Calculated properties

monoclinic RuCaO₄ [P2/c] by r²SCAN (remark: without scattering by spins) -> lattice thermal conductivity along a at 300 K by the Boltzmann equation in r2SCAN 3.62 W/(m K), lattice thermal conductivity along b at 300 K by the Boltzmann equation in r2SCAN 2.95 W/(m K), lattice thermal conductivity along c at 300 K by the Boltzmann equation in r2SCAN 4.62 W/(m K), mean lattice thermal conductivity with one isotope of each element at 300 K by the Boltzmann equation in r2SCAN 3.77 W/(m K), lattice thermal conductivity in its best direction at 300 K by the Boltzmann equation in r2SCAN 4.70 W/(m K)
tetragonal AlPdMg₂Ba [P4/mmm] by r²SCAN -> formation energy -0.39 eV/atom
cubic U₃SrCs₄O₁₂ [Im-3m] by r²SCAN shifted to the HSE06 gap -> onset of direct absorption at 10 per μm 4.05 eV, direct absorption at 589 nm 0.00 per μm, efficiency of an ideal solar cell 0.5 μm thick by direct absorption 0.3 %
C7H3AgN2O2S [P21/c] by HSE -> calculated band gap 2.99 eV
rhombohedral SnCr₃S₈ [R-3m] by r²SCAN, from the optical spectrum -> plasma energy of the free electrons 1.87 eV
monoclinic W₃ZrCs₂O₁₂ [C2] by r²SCAN -> elastic constant (C44) 71.7 GPa, elastic constant (C55) 70.7 GPa, elastic constant (C66) 41.1 GPa, elastic constant (C15) -17.5 GPa, elastic constant (C25) 15.6 GPa, elastic constant (C35) 0.9 GPa
Mo(110) on HfSiO4(101) (zircon structure) by r²SCAN+rVV10 with HSE06 band edges -> electron barrier 2.86 eV
TiP-type zirconium monoarsenide, +5.4% [11-20]/[0001] shear strain by r²SCAN -> phonon-limited resistivity at 300 K 40.4 μΩ cm; vs observed: unstrained ZrAs (P63/mmc): resistivity = 393 μΩ cm (powder, 300 K, four-lead)
orthorhombic Pd₂NiTe₂ [Ibam] by r²SCAN+rVV10 -> formation energy -0.31 eV/atom
hexagonal antiperovskite Ba₃LiN by r²SCAN+rVV10 -> field gradient Vzz (Li) 0.07 ×10²¹ V/m², field gradient's asymmetry (Li) 0.00, quadrupole coupling size (Li) 0.064 MHz, highest NQR line (Li) 0.032 MHz, field gradient Vzz (Ba) 13.4 ×10²¹ V/m², field gradient's asymmetry (Ba) 0.52
monoclinic AgIr₃La₆ [P2₁/m] by r²SCAN -> plasma frequency 1.87 eV, rms Fermi velocity 2.52 ×10⁵ m/s, resistivity times mean free path 38.3 ×10⁻¹⁶ Ω m², lowest plasma frequency 1.58 eV, highest plasma frequency 2.18 eV, resistivity times mean free path along best axis 29.8 ×10⁻¹⁶ Ω m²
Ti2PdCu3Al2 [P-4m2] by r²SCAN -> volume 13.8 Å³/atom
monoclinic PdCoCs₂O₄ [C2/m] by r²SCAN+U+rVV10 -> electrons per atom (filled shells, O 2p) 5.0, band centre from the valence band top (filled shells, O 2p) -2.84 eV
cubic tribarium tungstate (Ba₃WO₆) [Fm-3m] by GW (G₀W₀@r²SCAN) -> calculated least direct gap 4.53 eV, quasiparticle weight at valence top 0.75, quasiparticle weight at conduction bottom 0.81, calculated band gap with spin-orbit coupling 4.47 eV, calculated least direct gap with spin-orbit coupling 4.48 eV
tetragonal Co₅V₂Ta(100) surface [I4/mmm], 7.2 Å thick layer by HSE -> calculated band gap 0.00 eV
monoclinic ZnAgBaF₆ [C2] by r²SCAN -> mean electron effective mass 21.00 m_e
RaAu2F12 [P-4m2] by r²SCAN+rVV10 -> exfoliation energy 10.6 meV/Å², exfoliation energy 28 meV/atom, layer ionisation energy 10.47 eV, layer electron affinity 7.66 eV
triclinic C₁₆H₁₄N₂O₁₀ [P-1] by r²SCAN+rVV10 -> mean electron effective mass 4.20 m_e
orthorhombic PtRb₂BrCl₃ [Amm2] by r²SCAN + SOC -> valence spin splitting 0.00 meV, conduction spin splitting 0.00 meV
cubic ammonium fluorosilicate ((NH₄)₂SiF₆) [Fm-3m] by rev-vdW-DF2 -> density 1.82 g/cm³, energy above competing phases 19 meV/atom; vs observed: density = 2.011 g/cm³ (α, cubic)
trigonal molybdenum sulfide selenide (MoSeS) [P-3m1] by r²SCAN+rVV10 -> volume 19.5 Å³/atom
orthorhombic Pt₄PdCo₃ [Cmmm] by r²SCAN -> sizes of spin moments (with spin-orbit coupling, Co) 2.22 μB, sizes of spin moments (with spin-orbit coupling, Pd) 0.33 μB, sizes of spin moments (with spin-orbit coupling, Pt) 0.37 μB, net spin moment (with spin-orbit coupling) 8.07 μB per formula unit
trigonal Mn₈MoTa₃ [P3m1] by r²SCAN -> resistivity times mean free path along worst axis 37.2 ×10⁻¹⁶ Ω m²
Ti2VS4 [C2/m] by r²SCAN -> log moment slope with log volume 1.99, hydrostatic bulk modulus 81.6 GPa
monoclinic zinc (Zn) [C2/m] by GGA-PBEsol -> volume 14.2 Å³/atom; vs observed: Zn (P63/mmc): volume = 15.21 Å³/atom (diffraction)
Sc12Ni5In [Immm] by r²SCAN -> electrons per atom (filled shells, Sc 3d) 1.9, band centre from the Fermi level (filled shells, Sc 3d) -1.45 eV, electrons per atom (filled shells, Ni 3d) 8.9, band centre from the Fermi level (filled shells, Ni 3d) -2.30 eV, electrons per atom (filled shells, In 5s) 1.3, band centre from the Fermi level (filled shells, In 5s) -5.89 eV
Li3NiAl2O6 [P-1] by HSE -> calculated band gap 2.52 eV
orthorhombic cerium sulfide iodide (CeSI) [Pbca], absolute temperature 300 K by r²SCAN+rVV10 -> median free path (heat carriers) 8.5 nm, median speed (heat carriers) 1.5 km/s, median lifetime (heat carriers) 7.0 ps
Cs5K3I8 [R-3m] by r²SCAN+rVV10 -> mean Bader charge (Cs) 0.81 e, mean Bader charge (K) 0.84 e, mean Bader charge (I) -0.82 e
orthorhombic CoLaSi₂ [Cmcm], at the lattice parameters of LaRhSi₂ by vdW-DF3-opt2 -> density of states within about 0.2 eV of the Fermi level 0.632 states/eV per atom
Fe₇₆B₁₅Zr₉ metallic glass by r²SCAN (remark: a learned potential made the glass) -> density 7.311 g/cm³, mean coordination 12.155, mean bond length 2.563 Å, formation energy 0.020 eV/atom
rhombohedral Al₆PdLa₂Si₄ [R-3m] by r²SCAN -> electrons per atom (filled shells, Al 3p) 2.0, band centre from the Fermi level (filled shells, Al 3p) -4.14 eV, electrons per atom (filled shells, Si 3p) 3.1, band centre from the Fermi level (filled shells, Si 3p) -3.08 eV